| Crystal | Space group | System | observed | Functional | Result |
|---|---|---|---|---|---|
| PtIrCo | I4mm | - | - | DFT (r2SCAN) | states at Fermi level with spin-orbit coupling 1.05 per eV per atom; cohesive energy with spin-orbit coupling 5.38 eV/atom |
| Ti₃C₂O | C2/m | - | - | DFT (r2SCAN) | volume 10.0 Å³/atom |
| V4CSe5 | C2/m | - | - | DFT (r2SCAN) | volume 17.9 Å³/atom |
| PtCoO₄ | Fdd2 | - | - | r2SCAN+U | shear modulus 112 GPa; Young's modulus 283 GPa; Poisson ratio 0.26; density 8.96 g/cm³; hydrostatic bulk modulus 191 GPa; universal anisotropy index 2.0 |
| ThCuKS₃ | Cmcm | - | optical gap 2.95 eV (at an unstated temperature, by optical spectroscopy) | hybrid DFT (HSE06) | computed band gap 2.96 eV |
| SiGe₉ | I-4m2 | +1.6% axial strain in the [110] direction | - | AM05 | energy relative to the unstrained cell 1.658 meV/atom; uniaxial stress, positive in tension 1.567 GPa |
| In₂AgY₂ | C2/m | - | - | DFT (r2SCAN) | wavelength (dip in reflectance) 400 nm; reflectance (dip in reflectance) 36 % |
| C16H30N2NiO10 | P-1 | - | - | r2SCAN+rVV10 shifted to the HSE06 gap | refractive index at long wavelengths 1.63; electronic permittivity 2.65; refractive index at 589 nm 1.65; birefringence at long wavelengths 0.128; birefringence at 589 nm 0.141; Abbe number 42 |